First-principles data

compound, space group, system, method, "ρab (phonon-limited, 300 K) [μΩ·cm]", c-axis electron-phonon resistivity at room temperature [μΩ·cm], electron-phonon coupling strength λ, electronic mean free path ℓ at room temperature [nm], expt.
hexagonal intermetallic Pt3In, P63/mmc, -, r2SCAN, 54.98, 24.29, 0.468, 3.815, -
tetragonal KSrNb2O6 (potassium strontium niobium oxide), P4/mmm, -, r2SCAN, 14.39, 13.24, 0.194, 15.83, -
tetragonal ZnScSe2 (zinc scandium selenide), P4/mmm, at the lattice parameters of MgScSe2, PBEsol, 24.77, 31.23, 0.475, 5.512, -
tetragonal CaPd2P2 (calcium palladium phosphide), P4/mmm, -, r2SCAN, 23.32, 20.87, 0.576, 9.562, "CaPd2P2 (I4/mmm): electron–phonon coupling constant 0.46 (single crystal, by McMillan's formula)"